Computed values

| Formula | Space group | Case | Theory | Calculated band gap [eV] | observed |
|---|---|---|---|---|---|
| 3R-silver indium oxide | - | at 16 GPa | DFT (LDA) | 0.46 | AgInO2 (3-layer polytype, R-3m) at ambient pressure: band gap 2.1 eV (powder, diffuse reflectance) |
| GaN (gallium mononitride) | P-6m2 | - | GW (G0W0@PBE) | 2.25 | GaN (P63mc): band gap 3.45 eV (298 K, direct) |
| NaCl-type sodium bromide | - | -1.5% biaxial strain in the (110) plane | GW (G0W0@PBE) | 6.63 | unstrained NaBr (NaCl structure, Fm-3m): band gap 7.5 eV (approximate value) |
| Ra2PdZrO6 | R-3m | - | DFT-HSE06 | 3.05 | - |
| beta-carborundum | - | at 2 GPa | DFT-PBEsol | 1.24 | SiC (beta, F-43m) at ambient pressure: band gap 2.4 eV |
| SrB4O7 (strontium tetraborate) | Pmn21 | - | DFT-HSE06 | 9.30 | optical gap 10.33 eV (orthorhombic Pmn21, optical absorption edge) |
| BaMg2Se3 | Immm | - | DFT-HSE06 | 2.43 | - |
| FeMnPdNi | Pmmm | - | LAK | 0.00 | - |
| K2Pd3Bi3 | P-6m2 | no spin | r2SCAN+rVV10 | 0.00 | - |
| Li2CN2 (dilithium cyanamide) | I4/mmm | - | DFT-HSE06 | 4.92 | - |
| calcite-type ScBO3 | R-3c | - | GW (G0W0@r2SCAN) | 7.59 | - |
| TiW3 | P4/mmm | - | DFT-r2SCAN | 0.00 | - |
| zinc-blende indium monophosphide | - | -1.5% biaxial strain in the (001) plane | GW (G0W0@PBE) | 1.20 | unstrained InP (zincblende, F-43m): band gap 1.34 eV (300 K, direct) |
| LaBO3 (lanthanum orthoborate) | Pm-3m | - | DFT-HSE06 | 3.32 | - |
| HfSnS4(110) surface | I41/a | 6.6 Å film | PBE0@PBE | 1.48 | - |
| K3SbTe4 | I-43m | - | DFT-HSE06 | 1.14 | - |
| Tl2MoO4 | Fd-3m | - | DFT-HSE06 | 2.56 | - |
| K2Al2As2O7 | P-3m1 | - | DFT-HSE06 | 5.64 | - |
| Ni2NbBO6 | Pnma | - | DFT-r2SCAN | 2.58 | - |
| K2BaSnS4 | Cm | - | DD-r2SCANH with spin-orbit coupling | 4.27 | K2BaSnS4 (trigonal, R3c): band gap 3.09 eV |
| FeBe3 | P63/mmc | no spin | DFT-r2SCAN | 0.00 | - |
| calcite-type magnesium carbonate | - | - | HSE06@PBE | 7.17 | - |
| cubic cadmium(II) sulfide | F-43m | at 0.5 GPa | WC | 1.00 | CdS (cubic, F-43m) at ambient pressure: band gap 2.5 eV (direct) |
| NaAg | Pm-3m | - | DFT-r2SCAN | 0.00 | - |